Calculated properties

BeH4Li2 (P21/c, No. 14) | G0W0 from r²SCAN | theoretical excess of the least direct gap over the band gap by G0W0, before the exciton 0.00 eV
MoNb (Cmmm, No. 65) | MACE-MPA-0 (machine-learned potential) | lowest optical phonon at the zone centre (negative if imaginary) 175.4 cm⁻¹
K2HfI6 (R-3) | rev-vdW-DF2 | net magnetic moment 0.00 μB/atom
AuRa (Cmcm, No. 63) | isotropic Eliashberg theory in PBEsol | superconducting temperature by isotropic Eliashberg theory 0.0 K
Al3Cu2Ir (P4/mmm, No. 123) | PBEsol | formation energy -0.44 eV/atom
AuLiS (Cmme, No. 67) | r²SCAN, of the electrons alone | refractive index 2.439
KLaS2 (R-3m, No. 166) | HSEsol | theoretical band gap 3.39 eV; vs observed: KLaS2 (R-3m): optical gap = 3.82 eV (at room temperature, from the photoluminescence excitation spectrum, on a lightly Eu-doped single crystal)
FeB-type BTi | PBE | density 4.57 g/cm³ | energy above competing phases -18 meV/atom | cohesive energy 6.61 eV/atom | states at Fermi level 0.50 per eV per atom; vs observed: density = 4.57 g/cm³, cohesive energy = 6.05 eV per atom (298 K)
Ca3Al2As4 (C2/c) | r²SCAN+rVV10 | density 3.66 g/cm³ | energy above competing phases 5 meV/atom | cohesive energy 4.08 eV/atom; vs observed: density = 3.71 g/cm³ (X-ray density, X-ray diffraction)
ScAgSe2 (P-3m1), +1.5% biaxial strain in the (0001) plane | AM05 | mean electron effective mass 0.51 m_e
antifluorite Na2Se (Fm-3m), +2% biaxial strain in the (001) plane | PBEsol on HSE06 bands + SOC | electron mobility at 300 K (mean over directions) 93.48 cm²/(V s) | electron mobility at 300 K (in the strained plane, on average) 93.85 cm²/(V s) | electron mobility at 300 K (normal to the strained plane) 92.74 cm²/(V s)
F20GaLu3Zr2 (C2/c, No. 15) | r2SCAN | density 4.95 g/cm³ | energy above competing phases 36 meV/atom | cohesive energy 5.72 eV/atom